Calculated properties

| compound | space group | system | measured | functional | remark | result |
|---|---|---|---|---|---|---|
| GaHSiSr | P3m1 | - | - | r2SCAN+rVV10 | - | formation energy -0.5 eV per atom |
| FeO3Sb | Pcca | - | - | a learned potential, on a structure that the potential relaxed and DFT didn't | - | MLIP-relaxed volume (no DFT relaxation) 13.55 Å^3/atom; MLIP formation energy (MLIP-relaxed structure, no DFT relaxation) -1.557 eV per atom; MLP-predicted formation energy with respect to competing phases for a structure relaxed by the MLP only, without DFT 63 meV atom⁻¹ |
| ZrSiO4 | I41/amd | - | band gap = 7.1 eV (estimate from synchrotron-excited luminescence spectra) | DD-RSH-CAM with spin-orbit coupling | - | computed energy gap 8.1 eV |
| O8RuSi3 | Immm | - | - | DFT (PBEsol) | not the ground state | density 5.081 g/cm3; mean nearest-neighbour distance 1.794 Å; lattice parameter along the a axis 5.611 Å; lattice constant b 5.983 Å; cell parameter along the c axis 6.100 Å; average nearest-neighbor distance around Si (CN = 6) 1.803 Å |
| Mg3NaPbTl3 | R-3m | - | - | r2SCAN meta-GGA | - | atomic volume 25 Å^3/atom |
| HeCoF3 | P4/mbm | - | - | r2SCAN+U | - | largest site-resolved magnetic moment 3.09 μB; saturation magnetisation μ_0M_s 0.00 T; energy advantage of parallel spin alignment over the best alternative arrangement -214.6 meV per magnetic atom |
| Cl3Hg2I3Pb | R3 | - | - | r2SCAN+rVV10 | - | formation energy -0.7 eV per atom |
| InAlP2 | R-3m | on the lattice of InGaP2 | - | WC | - | electronic DOS in a window of about ±0.2 eV centered on the Fermi energy 0.485 states/eV per atom; average electron speed at the Fermi level 5.721 10⁵ m/s |
| CaNbO6V | P1 | - | - | DFT (PBEsol) | - | density 4.02 g/cm3 |
| B3 aluminum phosphide | - | biaxial ε_∥ = -0.8%, (110) plane | - | DFT-LDA | - | lowest q = 0 optical phonon frequency ν_opt (minus sign if imaginary) 448.8 1/cm |
| InLiMgPt | F-43m | - | - | r2SCAN+rVV10 | - | computed energy gap 0.0 eV |
| 4H-Ge | P63/mmc | - | Ge (diamond structure, Fd-3m): bulk modulus = 77 GPa (single crystal) | CHGNet 0.3.0 (machine-learned potential) | - | bulk modulus B_0 55 GPa |
| CsMnSe3V | Cmcm | - | - | r2SCAN+rVV10 | - | largest site-resolved magnetic moment 3.89 μB; saturation magnetisation μ_0M_s 0.00 T; energy advantage of parallel spin alignment over the best alternative arrangement -98 meV per magnetic atom |
| zirconia | P42/nmc | - | - | RPBE | - | lowest q = 0 optical phonon frequency ν_opt (minus sign if imaginary) 25.72 1/cm |
| C2HfSi | P3m1 | +2% uniaxial deformation along [1-100] | - | HSE06@PBE | - | computed energy gap 2.1 eV |
| AlC2GeTi4 | P-6m2 | - | - | DFT (PBEsol) | - | e-ph-limited resistivity at 300 K, minimised over current direction 14.62 micro-ohm cm; resistivity anisotropy ρ_max/ρ_min 1.86; Ziman resistivity ρ_e-ph at T = 77 K 1.44 micro-ohm cm; phonon-limited (1/ρ)(dρ/dT) at T = 300 K 0.44 % per K; Drude scattering time τ at 300 K 22.1 fs; ħω_p (PBEsol) 3.58 eV |
| titanium dioxide | Pnma | - | - | r2SCAN meta-GGA | - | energy difference ΔE relative to the anatase polymorph 75.08 meV atom⁻¹ |
| AgInS2 | R-3m | - | - | r2SCAN meta-GGA | without LO-TO splitting | maximum zone-center phonon frequency (no LO-TO splitting) 279 1/cm |
| CsCu3S2 | P-3m1 | - | - | r2SCAN+rVV10 | without LO-TO splitting | maximum zone-center phonon frequency (no LO-TO splitting) 436 1/cm |
| AsCrO5 | Cc | - | - | r2SCAN meta-GGA | - | density 3.45 g/cm3; E_coh 4.47 eV per atom |
| Sb2SeTe2 | Cm | - | - | rev-vdW-DF2 | - | formation energy -0.1 eV per atom |
| N4Ta3W3 | P4mm | +0.5% uniaxial deformation along [110] | - | MACE-MPA-0 (machine-learned potential) | - | energy relative to the unstrained structure 0.393 meV atom⁻¹; uniaxial normal stress (compression negative) 2.191 GPa |
| Sr4NiRuO8 | Cmmm | - | - | r2SCAN+U | - | formation energy -2.4 eV per atom |
| CoScSn | Pnma | - | - | r2SCAN meta-GGA | - | degree of current spin polarization (negative when minority-spin dominated) 0.0 %; lowest Drude plasma frequency in any crystal direction 3.02 eV; free-carrier plasma frequency along the direction where it is highest 4.69 eV; bulk resistivity times mean free path, ρ_0λ 13.8 10⁻¹⁶ Ω m²; resistivity × electron MFP, best axis 9.5 10⁻¹⁶ Ω m²; ρ × λ (worst-case axis) 25.4 10⁻¹⁶ Ω m² |
| K2Ni4O7 | P-31m | - | - | r2SCAN meta-GGA | - | maximum spin magnetic moment on a single atom 1.750 μB |
| Cs2Rb5CuF9 | C2/m | - | - | r2SCAN meta-GGA | - | largest site-resolved magnetic moment 0.70 μB; saturation magnetisation μ_0M_s 0.00 T; energy advantage of parallel spin alignment over the best alternative arrangement -87.2 meV per magnetic atom |
| TaTe4W | P-6m2 | - | - | rev-vdW-DF2 | - | atomic volume 26 Å^3/atom |
| cadmium iodide | Pmma | - | - | r2SCAN, averaged at 300 K | - | mean hole effective mass m_h* 1.19 m_e |
| TmRhSi3 | Cmmm | - | - | r2SCAN meta-GGA | - | atomic volume 17 Å^3/atom |
| Cs3Sb | P63/mmc | - | - | r2SCAN meta-GGA | - | conduction-band effective mass 0.21 m_e |
| MoSe2 doped to 10^19 cm⁻³ with niobium and grown at 1100 °C with the anion chemical potential a fraction 0.85 of the way from the anion-poor to the anion-rich limit | - | - | - | VASP (PBEsol with hybrid band edges) | - | common logarithm of the number of holes per cubic centimeter 18.06; acceptor transition level relative to the VBM 0.147 eV; solid solubility as log10(atoms/cm³) 20.66; solute supersaturation Δμ -0.949 eV |
| Bi2CoZr6 | P-62m | - | - | r2SCAN meta-GGA | - | rms Fermi velocity 3.55 10⁵ m/s; largest plasma frequency divided by the smallest 2.72 |